Calculated properties

formula  space group  method  result  measured
perovskite SmCrO₃  -  r2SCAN+U  entropy of lattice vibrations at 50 K 5.5 J/(mol K); entropy of lattice vibrations at 100 K 21.0 J/(mol K); entropy of lattice vibrations at 200 K 58.5 J/(mol K); entropy of lattice vibrations at 298 K 93.0 J/(mol K); entropy of lattice vibrations at 600 K 168.0 J/(mol K); entropy of lattice vibrations at 1000 K 229.0 J/(mol K)  -
CuV3O8  P-1  r2SCAN  entropy of lattice vibrations at 50 K 13 J/(mol K); entropy of lattice vibrations at 100 K 50 J/(mol K); entropy of lattice vibrations at 200 K 142 J/(mol K); entropy of lattice vibrations at 298 K 220 J/(mol K); entropy of lattice vibrations at 600 K 394 J/(mol K); entropy of lattice vibrations at 1000 K 538 J/(mol K)  -
Pr₂O₂(CN₂)  P3̄m1  r2SCAN  entropy of lattice vibrations at 50 K 9.8 J/(mol K); entropy of lattice vibrations at 100 K 38.5 J/(mol K); entropy of lattice vibrations at 200 K 97.3 J/(mol K); entropy of lattice vibrations at 298 K 144.9 J/(mol K); entropy of lattice vibrations at 600 K 245.7 J/(mol K); entropy of lattice vibrations at 1000 K 327.6 J/(mol K)  -
LiMgAl₃H₁₂  P2₁/c  r2SCAN  entropy of lattice vibrations at 50 K 17 J/(mol K); entropy of lattice vibrations at 100 K 56 J/(mol K); entropy of lattice vibrations at 200 K 139 J/(mol K); entropy of lattice vibrations at 298 K 214 J/(mol K); entropy of lattice vibrations at 600 K 394 J/(mol K); entropy of lattice vibrations at 1000 K 566 J/(mol K)  -
C₈H₈K₂O₈Zn  C2/c  r2SCAN+rVV10  entropy of lattice vibrations at 50 K 49 J/(mol K); entropy of lattice vibrations at 100 K 138 J/(mol K); entropy of lattice vibrations at 200 K 284 J/(mol K); entropy of lattice vibrations at 298 K 400 J/(mol K); entropy of lattice vibrations at 600 K 672 J/(mol K); entropy of lattice vibrations at 1000 K 934 J/(mol K)  -
CeScSi-type GdTiGe  -  r2SCAN  entropy of lattice vibrations at 50 K 10.2 J/(mol K); entropy of lattice vibrations at 100 K 35.7 J/(mol K); entropy of lattice vibrations at 200 K 77.1 J/(mol K); entropy of lattice vibrations at 298 K 105.0 J/(mol K); entropy of lattice vibrations at 600 K 155.7 J/(mol K); entropy of lattice vibrations at 1000 K 193.8 J/(mol K)  -
Li₂Ti₆O₁₃  C2/m  r2SCAN  entropy of lattice vibrations at 100 K 67 J/(mol K); entropy of lattice vibrations at 200 K 214 J/(mol K); entropy of lattice vibrations at 298 K 351 J/(mol K); entropy of lattice vibrations at 600 K 657 J/(mol K); entropy of lattice vibrations at 1000 K 909 J/(mol K)  -
MnTi2O5  Cmcm  r2SCAN+U  entropy of lattice vibrations at 50 K 5.6 J/(mol K); entropy of lattice vibrations at 100 K 29.6 J/(mol K); entropy of lattice vibrations at 200 K 89.6 J/(mol K); entropy of lattice vibrations at 298 K 143.2 J/(mol K); entropy of lattice vibrations at 600 K 262.4 J/(mol K); entropy of lattice vibrations at 1000 K 359.2 J/(mol K)  -
Zr₅Sb₄  P6₃/mcm  r2SCAN  entropy of lattice vibrations at 50 K 36.0 J/(mol K); entropy of lattice vibrations at 100 K 120.6 J/(mol K); entropy of lattice vibrations at 200 K 249.3 J/(mol K); entropy of lattice vibrations at 298 K 333.9 J/(mol K); entropy of lattice vibrations at 600 K 486.9 J/(mol K); entropy of lattice vibrations at 1000 K 601.2 J/(mol K)  -
YF₃  Cmcm  r2SCAN  entropy of lattice vibrations at 50 K 3.6 J/(mol K); entropy of lattice vibrations at 100 K 18.4 J/(mol K); entropy of lattice vibrations at 200 K 56.4 J/(mol K); entropy of lattice vibrations at 298 K 87.6 J/(mol K); entropy of lattice vibrations at 600 K 151.6 J/(mol K); entropy of lattice vibrations at 1000 K 201.2 J/(mol K)  YF3 (Pnma): standard entropy 88.72 J/(mol K) (298.15 K, calorimetric value)
NH₄Gd(C₂O₄)₂·H₂O  P2/c  r2SCAN+rVV10  entropy of lattice vibrations at 50 K 27 J/(mol K); entropy of lattice vibrations at 100 K 86 J/(mol K); entropy of lattice vibrations at 200 K 202 J/(mol K); entropy of lattice vibrations at 298 K 298 J/(mol K); entropy of lattice vibrations at 600 K 521 J/(mol K); entropy of lattice vibrations at 1000 K 727 J/(mol K)  -
ordered Sr₀.₅Ca₀.₅TiO₃  Pmc2₁  r2SCAN  entropy of lattice vibrations at 50 K 5.0 J/(mol K); entropy of lattice vibrations at 100 K 23.0 J/(mol K); entropy of lattice vibrations at 200 K 64.5 J/(mol K); entropy of lattice vibrations at 298 K 100.5 J/(mol K); entropy of lattice vibrations at 600 K 176.5 J/(mol K); entropy of lattice vibrations at 1000 K 237.5 J/(mol K)  -
M′-SmTaO₄  -  r2SCAN  entropy of lattice vibrations at 50 K 7.8 J/(mol K); entropy of lattice vibrations at 100 K 31.2 J/(mol K); entropy of lattice vibrations at 200 K 79.8 J/(mol K); entropy of lattice vibrations at 298 K 120.6 J/(mol K); entropy of lattice vibrations at 600 K 210.6 J/(mol K); entropy of lattice vibrations at 1000 K 283.2 J/(mol K)  -
K₂Sm₂IrO₇  R3̄c  r2SCAN  entropy of lattice vibrations at 50 K 26 J/(mol K); entropy of lattice vibrations at 100 K 89 J/(mol K); entropy of lattice vibrations at 200 K 203 J/(mol K); entropy of lattice vibrations at 298 K 293 J/(mol K); entropy of lattice vibrations at 600 K 480 J/(mol K); entropy of lattice vibrations at 1000 K 628 J/(mol K)  -
CuCrSnS4  Imma  r2SCAN  entropy of lattice vibrations at 50 K 14.7 J/(mol K); entropy of lattice vibrations at 100 K 53.2 J/(mol K); entropy of lattice vibrations at 200 K 131.6 J/(mol K); entropy of lattice vibrations at 298 K 190.4 J/(mol K); entropy of lattice vibrations at 600 K 305.2 J/(mol K); entropy of lattice vibrations at 1000 K 393.4 J/(mol K)  -
monoclinic Na₃YCl₆  -  r2SCAN+rVV10  entropy of lattice vibrations at 50 K 55 J/(mol K); entropy of lattice vibrations at 100 K 147 J/(mol K); entropy of lattice vibrations at 200 K 287 J/(mol K); entropy of lattice vibrations at 298 K 379 J/(mol K); entropy of lattice vibrations at 600 K 549 J/(mol K); entropy of lattice vibrations at 1000 K 675 J/(mol K)  -
CaMg2CrN4  Pmn21  r2SCAN  entropy of lattice vibrations at 50 K 5.6 J/(mol K); entropy of lattice vibrations at 100 K 25.6 J/(mol K); entropy of lattice vibrations at 200 K 78.4 J/(mol K); entropy of lattice vibrations at 298 K 128.8 J/(mol K); entropy of lattice vibrations at 600 K 243.2 J/(mol K); entropy of lattice vibrations at 1000 K 338.4 J/(mol K)  -
NiCoFeF₆  P4₂nm  r2SCAN+U  entropy of lattice vibrations at 50 K 11.7 J/(mol K); entropy of lattice vibrations at 100 K 50.4 J/(mol K); entropy of lattice vibrations at 200 K 137.7 J/(mol K); entropy of lattice vibrations at 298 K 208.8 J/(mol K); entropy of lattice vibrations at 600 K 351.9 J/(mol K); entropy of lattice vibrations at 1000 K 463.5 J/(mol K)  -
double perovskite Ca₂AlTaO₆  -  r2SCAN  entropy of lattice vibrations at 50 K 7 J/(mol K); entropy of lattice vibrations at 100 K 36 J/(mol K); entropy of lattice vibrations at 200 K 110 J/(mol K); entropy of lattice vibrations at 298 K 178 J/(mol K); entropy of lattice vibrations at 600 K 326 J/(mol K); entropy of lattice vibrations at 1000 K 447 J/(mol K)  -
CaAgScF₆  P4₂nm  r2SCAN  entropy of lattice vibrations at 50 K 33.3 J/(mol K); entropy of lattice vibrations at 100 K 88.2 J/(mol K); entropy of lattice vibrations at 200 K 186.3 J/(mol K); entropy of lattice vibrations at 298 K 260.1 J/(mol K); entropy of lattice vibrations at 600 K 405.9 J/(mol K); entropy of lattice vibrations at 1000 K 517.5 J/(mol K)  -
A15 V₃Rh  -  r2SCAN  entropy of lattice vibrations at 50 K 3.6 J/(mol K); entropy of lattice vibrations at 100 K 23.6 J/(mol K); entropy of lattice vibrations at 200 K 69.2 J/(mol K); entropy of lattice vibrations at 298 K 103.6 J/(mol K); entropy of lattice vibrations at 600 K 169.6 J/(mol K); entropy of lattice vibrations at 1000 K 220.0 J/(mol K)  -
norbergite-type Fe₃BO₆  -  r2SCAN+U  entropy of lattice vibrations at 50 K 4 J/(mol K); entropy of lattice vibrations at 100 K 26 J/(mol K); entropy of lattice vibrations at 200 K 87 J/(mol K); entropy of lattice vibrations at 298 K 147 J/(mol K); entropy of lattice vibrations at 600 K 286 J/(mol K); entropy of lattice vibrations at 1000 K 405 J/(mol K)  -
NiPtS₄  P2/m  r2SCAN+rVV10  entropy of lattice vibrations at 50 K 10.8 J/(mol K); entropy of lattice vibrations at 100 K 36.0 J/(mol K); entropy of lattice vibrations at 200 K 95.4 J/(mol K); entropy of lattice vibrations at 298 K 144.0 J/(mol K); entropy of lattice vibrations at 600 K 241.2 J/(mol K); entropy of lattice vibrations at 1000 K 316.2 J/(mol K)  -
Sc₃C₄  P4/mnc  r2SCAN  entropy of lattice vibrations at 50 K 2.8 J/(mol K); entropy of lattice vibrations at 100 K 18.2 J/(mol K); entropy of lattice vibrations at 200 K 66.5 J/(mol K); entropy of lattice vibrations at 298 K 111.3 J/(mol K); entropy of lattice vibrations at 600 K 210.7 J/(mol K); entropy of lattice vibrations at 1000 K 293.3 J/(mol K)  -